## Tl2NaRb3Cl6 (space group C2/m)
r2SCAN+rVV10 shifted to the HSE06 gap results
long-wavelength refractive index: 1.74
electronic dielectric constant: 3.02
n at 589 nm: 1.77
birefringence Δn at long wavelengths: 0.015
birefringence Δn at 589 nm: 0.016
Abbe number: 29

## CaLuCuSeS2 (space group Cmcm)
r2SCAN shifted to the HSE06 gap results
long-wavelength refractive index: 2.50
electronic dielectric constant: 6.25
n at 589 nm: 2.66
birefringence Δn at long wavelengths: 0.061
birefringence Δn at 589 nm: 0.073
direct absorption edge (α = 1 μm⁻¹): 2.88 eV

## CsAlVO(PO4)2·H2O (space group P21/c)
r2SCAN+U shifted to the HSE06 gap results
long-wavelength refractive index: 1.61
electronic dielectric constant: 2.60
n at 589 nm: 1.63
birefringence Δn at long wavelengths: 0.052
birefringence Δn at 589 nm: 0.055
Abbe number: 61

## Bi2Sr3Se6 (space group R-3m)
r2SCAN+rVV10 shifted to the HSE06 gap results
long-wavelength refractive index: 2.93
electronic dielectric constant: 8.58
n at 589 nm: 3.56
birefringence Δn at long wavelengths: 0.194
birefringence Δn at 589 nm: 0.493
direct absorption edge (α = 1 μm⁻¹): 1.87 eV

## Sr3Ba3As2P4 (space group P-62m)
r2SCAN+rVV10 shifted to the HSE06 gap results
long-wavelength refractive index: 2.66
electronic dielectric constant: 7.09
n at 589 nm: 3.32
birefringence Δn at long wavelengths: 0.472
birefringence Δn at 589 nm: 1.184
direct absorption edge (α = 1 μm⁻¹): 1.80 eV

## Sn3O4 (space group Pbam)
r2SCAN shifted to the HSE06 gap results
long-wavelength refractive index: 2.29
electronic dielectric constant: 5.24
n at 589 nm: 2.48
birefringence Δn at long wavelengths: 0.377
birefringence Δn at 589 nm: 0.557
direct absorption edge (α = 1 μm⁻¹): 2.78 eV

## HgCu2SiSe4 (space group I-42m)
r2SCAN shifted to the HSE06 gap results
long-wavelength refractive index: 3.07
electronic dielectric constant: 9.45
n at 589 nm: 3.29
birefringence Δn at long wavelengths: 0.048
birefringence Δn at 589 nm: 0.063
direct absorption edge (α = 1 μm⁻¹): 0.95 eV

## HgCu2K2Cl6 (space group C2/m)
r2SCAN+rVV10 shifted to the HSE06 gap results
long-wavelength refractive index: 1.99
electronic dielectric constant: 3.94
n at 589 nm: 2.30
birefringence Δn at long wavelengths: 0.105
birefringence Δn at 589 nm: 0.302
direct absorption edge (α = 1 μm⁻¹): 1.96 eV

## Cu2(OH)3Cl (space group P21/m)
r2SCAN+rVV10 shifted to the HSE06 gap results
long-wavelength refractive index: 1.81
electronic dielectric constant: 3.27
n at 589 nm: 1.85
birefringence Δn at long wavelengths: 0.072
birefringence Δn at 589 nm: 0.093
Abbe number: 24
expt.: refractive index = 1.846 (at 589 nm, greatest principal value); Cu2(OH)3Cl (atacamite, Pnma): size of the birefringence = 0.049 (at 589 nm, gamma minus alpha)

## PbCa3H2 (space group Cmcm)
r2SCAN shifted to the HSE06 gap results
long-wavelength refractive index: 3.53
electronic dielectric constant: 12.5
n at 589 nm: 3.19
birefringence Δn at long wavelengths: 0.302
birefringence Δn at 589 nm: 0.069
direct absorption edge (α = 1 μm⁻¹): 1.19 eV

## Pd3K8H8 (space group C2/m)
r2SCAN shifted to the HSE06 gap results
long-wavelength refractive index: 2.11
electronic dielectric constant: 4.46
n at 589 nm: 2.51
birefringence Δn at long wavelengths: 0.179
birefringence Δn at 589 nm: 0.324
direct absorption edge (α = 1 μm⁻¹): 1.54 eV

## TeBr4 (space group C2/c)
r2SCAN+rVV10 shifted to the HSE06 gap results
long-wavelength refractive index: 2.45
electronic dielectric constant: 5.98
n at 589 nm: 2.71
birefringence Δn at long wavelengths: 0.150
birefringence Δn at 589 nm: 0.227
Abbe number: 6.3

## YPb2NaBr8 (space group P2/m)
r2SCAN+rVV10 shifted to the HSE06 gap results
long-wavelength refractive index: 2.01
electronic dielectric constant: 4.06
n at 589 nm: 2.09
birefringence Δn at long wavelengths: 0.020
birefringence Δn at 589 nm: 0.020
Abbe number: 18

## GaCr3HfSe8 (space group R3m)
r2SCAN shifted to the HSE06 gap results
long-wavelength refractive index: 3.11
electronic dielectric constant: 9.68
n at 589 nm: 3.72
birefringence Δn at long wavelengths: 0.056
birefringence Δn at 589 nm: 0.264
direct absorption edge (α = 1 μm⁻¹): 1.12 eV

## Cu2LiO2 (space group Pnma)
r2SCAN shifted to the HSE06 gap results
long-wavelength refractive index: 2.37
electronic dielectric constant: 5.61
n at 589 nm: 2.55
birefringence Δn at long wavelengths: 0.285
birefringence Δn at 589 nm: 0.390
direct absorption edge (α = 1 μm⁻¹): 2.60 eV

## AuK2At (space group P21/m)
r2SCAN+rVV10 shifted to the HSE06 gap results
long-wavelength refractive index: 2.34
electronic dielectric constant: 5.45
n at 589 nm: 2.75
birefringence Δn at long wavelengths: 0.505
birefringence Δn at 589 nm: 1.243
direct absorption edge (α = 1 μm⁻¹): 1.61 eV

## In3MgK3Cl8 (space group R-3m)
r2SCAN+rVV10 shifted to the HSE06 gap results
long-wavelength refractive index: 1.79
electronic dielectric constant: 3.19
n at 589 nm: 1.84
birefringence Δn at long wavelengths: 0.033
birefringence Δn at 589 nm: 0.032
Abbe number: 19

## Al2NaKBr8 (space group R-3)
r2SCAN+rVV10 shifted to the HSE06 gap results
long-wavelength refractive index: 1.74
electronic dielectric constant: 3.04
n at 589 nm: 1.77
birefringence Δn at long wavelengths: 0.009
birefringence Δn at 589 nm: 0.010
Abbe number: 37

## MnMg2LaH8 (space group P-3m1)
r2SCAN shifted to the HSE06 gap results
long-wavelength refractive index: 2.35
electronic dielectric constant: 5.53
n at 589 nm: 2.53
birefringence Δn at long wavelengths: 0.245
birefringence Δn at 589 nm: 0.323
direct absorption edge (α = 1 μm⁻¹): 2.76 eV

## Ag2SrSiSeS3 (space group P1)
r2SCAN shifted to the HSE06 gap results
long-wavelength refractive index: 2.42
electronic dielectric constant: 5.86
n at 589 nm: 2.57
birefringence Δn at long wavelengths: 0.163
birefringence Δn at 589 nm: 0.198
direct absorption edge (α = 1 μm⁻¹): 2.87 eV

## CeGdO2S (space group P3m1)
r2SCAN shifted to the HSE06 gap results
long-wavelength refractive index: 2.15
electronic dielectric constant: 4.61
n at 589 nm: 2.24
birefringence Δn at long wavelengths: 0.013
birefringence Δn at 589 nm: 0.040
Abbe number: 9.4

## Cs4Pb3Cl10 (space group I4/mmm)
r2SCAN shifted to the HSE06 gap with spin–orbit coupling results
long-wavelength refractive index: 1.92
electronic dielectric constant: 3.67
n at 589 nm: 2.04
birefringence Δn at long wavelengths: 0.033
birefringence Δn at 589 nm: 0.046
direct absorption edge (α = 1 μm⁻¹): 1.87 eV

## NaCs2AsCl6 (space group Fm-3m)
r2SCAN+rVV10 shifted to the HSE06 gap results
long-wavelength refractive index: 1.90
electronic dielectric constant: 3.60
n at 589 nm: 1.96
Abbe number: 19
direct absorption edge (α = 1 μm⁻¹): 4.14 eV
calculated onset energy in excess of the band gap E_g: 0.20 eV

## Cs3HgBr5 (space group Pnma)
r2SCAN+rVV10 shifted to the HSE06 gap results
long-wavelength refractive index: 1.78
electronic dielectric constant: 3.18
n at 589 nm: 1.83
birefringence Δn at long wavelengths: 0.042
birefringence Δn at 589 nm: 0.044
Abbe number: 22